HISS run on TaMo₂ (Cmcm) finished: wavenumber of the lowest-lying optical phonon at the Brillouin zone centre (negative if imaginary) = 124.9 cm⁻¹
r2SCAN run on HfPd₉Sb₂ (P4/mmm) finished: avg. Bader vol. (Hf) = 12.4 Å3, avg. Bader vol. (Pd) = 16.2 Å3, avg. Bader vol. (Sb) = 17.5 Å3
r2SCAN run on Sr2Pt6GaB (R-3m) finished: DOS(EF) = 0.33 per eV per atom
r2SCAN run on Y₂ZrInN (P4/mmm) finished: absorptive part of the interband relative permittivity at 3 eV = 12, absorptive part of the interband relative permittivity at 5 eV = 7.5
r2SCAN run on Na₃HfF₇ (Cm) finished: hole effective mass mh* at 18° from the (001) normal = 5.6 m0, hole eff. mass (b direction) = 6.3 m0, mh at 18° to [100] = 13 m0
r²SCAN+rVV10 run on cobaltite (CoAsS), Te incorporated on the As sublattice (Te_As), 1/8 substitution finished: total spin moment ms of the cell = 1 μ_B, max. atomic spin moment ms = 0.251 μ_B
HSE06 run on B3 CaTe finished: calculated Eg^dir = 3.89 eV, calculated electronic band gap Eg with SOC included = 3.64 eV, crystallographic density Dx = 3.12 g/cm3, formation energy with respect to competing phases = 259 meV atom⁻¹ [experiment: CaTe (B1, Fm-3m): density = 4.33 g/cm³; CaTe (Fm-3m): optical gap = 4.1 eV]
AMSET without the carriers' screening of phonons (r²SCAN's bands fitted to HSE06's, with spin-orbit coupling) run on Cu2Al2TeSe3 (C2) finished: hole mobility at 600 K (AMSET) = 21 cm²/(V s), AMSET power factor S²σ at optimal hole doping at 600 K = 15.7 μW/(cm K²), AMSET thermopower at 600 K for 10¹⁹ cm⁻³ hole doping = 427 μV K⁻¹, ZT_max (p-type, T = 600 K, κph assumed) = 0.57, hole drift mobility along the second-best axis at T = 600 K from AMSET = 20 cm²/(V s), Fröhlich scattering rate for holes in the pristine material at 600 K = 85.4 per ps
PBEsol run on LaMnSbO₆ (P312), P = 9 GPa finished: relative volume change = -5.405 %
r²SCAN+rVV10 run on Mg₃MnN₃ (Cmcm), neutral missing N atom (v_N) (5-fold site), 28-atom supercell, referenced to the pure elements finished: formation enthalpy = 2.88 eV
WC run on TiW2 (I4/mmm), (001) surface, 14.2 Å film (remark: doubtful: it includes the strain energy of another functional's geometry) finished: surface energy σ = 4.46 J/m^2
r²SCAN+rVV10 shifted to the HSE06 gap run on Rb₃LiU₃S₈ (R3̄m) finished: n(E ⊥ c) at 589 nm = 2.88, refractive index n in the crystallographic c direction at λ = 589 nm = 2.05